Simulation summary

[r2SCANh] NbAu₂ in P6/mmm: volume = 17.1 A^3/atom; vs observed: volume = 16.69 Å³/atom (diffraction)